Sulfur (S)
Electron affinity: 200 kJ/mol

Copper (Cu)
Electron affinity: 119 kJ/mol

Magnesium (Mg)
Electron affinity: no stable anion

Krypton (Kr)
Electron affinity: no stable anion

Cerium (Ce)
Electron affinity: 58 kJ/mol

Iodine (I)
Electron affinity: 295 kJ/mol